Q: What does DFT (r2SCAN) give for Lu2(O2)F4 in P-1?
A: The static ε_r is 10.9.

Q: What does hybrid DFT (HSE06) give for CsVTeO6 in Ima2?
A: The static ε_r is 23.6.

Task: estimate the r2SCAN+rVV10 result for tetragonal Ga3CuP2S2 in P-4m2, no. 115.
Answer: static ε_r 10.7

When GaP (F-43m) is measured, the static permittivity is 11.1 (zincblende, 298 K).
Task: estimate the PBEsol+D3(BJ) result for gallium phosphide.
Answer: static ε_r 12.3

Q: What does DFT (PBEsol) give for monoclinic Al2InSc3N6 in Cm, no. 8 (-0.75% biaxial strain in the (001) plane) (remark: doubtful)?
A: The static ε_r is 36.3.

Task: estimate the DFT (PBEsol) result for gamma-SnF2 in P41212 (+2% biaxial strain in the (001) plane, other dimensions held).
Answer: static ε_r 16.7

Task: estimate the r2SCAN+rVV10 result for Tl3SbS3 in R3m.
Answer: static ε_r 30.5

Q: What does DFT (PBEsol) give for rhombohedral AlScLa2O6 in R-3, no. 148 (+1.6% biaxial strain in the (0001) plane)?
A: The static ε_r is 33.3.

As measured, KI (Fm-3m) at ambient pressure has a static permittivity of 5 (single crystal, 293 K, at 1 MHz).
Q: What does DFT (PBE) give for hexagonal potassium iodide in P63/mmc, no. 194 (at 3 GPa)?
A: The static ε_r is 4.6.

Q: What does DFT (r2SCAN) give for tetragonal lithium hexafluorozirconate in P42/mnm, no. 136?
A: The static ε_r is 8.7.

Task: estimate the hybrid DFT (HSE06) result for CsMgF3 in Pm-3m.
Answer: static ε_r 8.1

Q: What does DFT (r2SCAN) give for orthorhombic GaLi3Rb2O4 in Ibam, no. 72?
A: The static ε_r is 10.6.

In experiments on unstrained SiC (4H, P63mc), the static permittivity is 9.7 (300 K).
Q: What does DFT (PBEsol) give for 4H-SiC in P63mc (-2.4% biaxial strain in the (0001) plane)?
A: The static ε_r is 10.4.

Task: estimate the r2SCAN+rVV10 result for tetragonal PdSi5P4 in I-4, no. 82.
Answer: static ε_r 17.9

Q: What does DFT (r2SCAN) give for sulvanite-type copper tantalum selenide (+2.4% uniaxial strain along [111], other dimensions held)?
A: The static ε_r is 6.7.

Q: What does DFT (PBEsol) give for rhombohedral TiSiC2 in R3m, no. 160?
A: The static ε_r is 20.0.

In experiments on TiLi2GeO5 (P4/nmm), the static permittivity is 9.43 (powder, microwave resonance with a network analyser).
Q: What does DFT (r2SCAN) give for orthorhombic TiLi2GeO5 in Pmn21, no. 31?
A: The static ε_r is 12.9.

Experiment gives BiAlO3 (rhombohedral, R3c) a static permittivity of 94.2 (ceramic, 298 K).
Q: What does DFT (r2SCAN) give for BiAlO3 in R3m?
A: The static ε_r is 36.2.

Q: What does r2SCAN+rVV10 give for rhombohedral Mg9Se8Br2 in R-3m, no. 166?
A: The static ε_r is 12.9.

Q: What does DFT (PBE) give for orthorhombic ordered Mg0.25Zn0.75O in Pmm2, no. 25 (remark: doubtful)?
A: The static ε_r is 9.1.

Task: estimate the r2SCAN+rVV10 result for monoclinic SnCs2Se3 in C2/m, no. 12.
Answer: static ε_r 7.4

Q: What does DFT (PBE) give for CsLi6BiO6 in R-3m?
A: The static ε_r is 10.1.

Task: estimate the DFT (PBEsol) result for trigonal indium(III) oxide in P-3m1, no. 164 (remark: doubtful).
Answer: static ε_r 39.3

Task: estimate the DFT (PBEsol) result for monoclinic InSc5N6 in C2/m, no. 12 (remark: doubtful).
Answer: static ε_r 48.0